[measured] NaHoS2 (NaFeO2 type, R-3m, hexagonal axes, 12 atoms per cell): volume of the conventional unit cell = 267.7 Å³
[measured] DyAgSb2 (P4/nmm, 8 atoms per cell, polycrystal, quoted from Sologub et al.): volume of the conventional unit cell = 190.7 Å³
[measured] HgBa2Ca3Cu4O10 (tetragonal, P4/mmm, Z = 1, oxygen content 10+delta): volume of the conventional unit cell = 282.3 Å³
[measured] HoCrO3 (Pnma, 20 atoms per cell, powder, X-ray diffraction): volume of the conventional unit cell = 216.7 Å³
[measured] UBi (Fm-3m, Z = 4, diffraction): volume of the conventional unit cell = 257.7 Å³
[measured] LiGa2Ir (Fm-3m, 16 atoms per cell, 295 K, powder X-ray diffraction): volume of the conventional unit cell = 219.5 Å³
[measured] MgH12Cl2O6 (C2/m, 42 atoms per cell, diffraction): volume of the conventional unit cell = 424.7 Å³
[measured] TlSn (P4/mmm, 2 atoms per cell, diffraction): volume of the conventional unit cell = 57.16 Å³